Simulation summary

| compound | symmetry | case | method | result | experiment |
|---|---|---|---|---|---|
| ZrTiSi | I4/mmm | - | DFT-r2SCAN | length of lattice vector a 3.778 angstrom; cell length c 14.76 angstrom; density ρ 5.271 g/cm3; mean nearest-neighbour (NN) spacing 2.710 angstrom; shortest interatomic contact 2.672 angstrom | - |
| Ba₂Bi₂O₂Se₃ | C2/m | magnesium incorporated on the bismuth sublattice, substituted fraction x = 1/6 | DFT-r2SCAN | length of lattice vector a 14.02 angstrom; b lattice parameter 4.146 angstrom; cell length c 9.989 angstrom; mean separation between the doped site and its nearest neighbour (NN) 1.905 angstrom; change in cell volume per atom -1.618 % | - |
| In₂Al₄P₃Sb₃ | P3m1 | (112̄0) plane strained biaxially by -3% | DFT-r2SCAN | length of lattice vector a 4.139 angstrom; cell length c 20.11 angstrom; density ρ 4.319 g/cm3; mean nearest-neighbour (NN) spacing 2.460 angstrom; d_min(Al–first shell) 2.326 angstrom; d_max from Al to its first coordination shell 2.613 angstrom | - |
| tellurium dioxide (TeO₂) | C2 | under 6 GPa pressure | DFT-PBEsol | length of lattice vector a 6.823 angstrom; b lattice parameter 4.427 angstrom; cell length c 5.236 angstrom; density ρ 6.713 g/cm3; mean nearest-neighbour (NN) spacing 1.950 angstrom; d_min(O–first shell) 1.933 angstrom | TeO2 (paratellurite, P41212) at ambient pressure: density = 5.9 g/cm³ (single crystal, 293 K) |
| L12 ThRh₃ | - | - | DFT (LDA) | length of lattice vector a 4.039 angstrom | a = 4.139 Å (Cu3Au type) |
| CdHg₃Se₂Te₂ | R3m | - | DFT-r2SCAN | length of lattice vector a 4.507 angstrom; cell length c 44.09 angstrom; density ρ 7.241 g/cm3; mean nearest-neighbour (NN) spacing 2.736 angstrom; shortest interatomic contact 2.672 angstrom | - |
| magnesite (MgCO3) | R-3c | -1.5% uniaxial strain along [1-100] | DFT-r2SCAN | length of lattice vector a 4.587 angstrom; cell length c 14.96 angstrom; density ρ 3.054 g/cm3; mean nearest-neighbour (NN) spacing 1.446 angstrom; d_min(Mg–first shell) 2.078 angstrom; d_max from Mg to its first coordination shell 2.099 angstrom | unstrained MgCO3 (R-3c): a = 4.643, c = 15.035 Å (X-ray diffraction); unstrained MgCO3 (magnesite, R-3c): density = 3.04 g/cm³ (synthetic) |
| inverse perovskite Ca₃SnO | - | - | DFT-r2SCAN | length of lattice vector a 4.817 angstrom; density ρ 3.788 g/cm3; mean nearest-neighbour (NN) spacing 2.608 angstrom; mean separation ⟨d⟩ between calcium and its 2 closest neighbors 2.408 angstrom | a = 4.834 Å (antiperovskite) |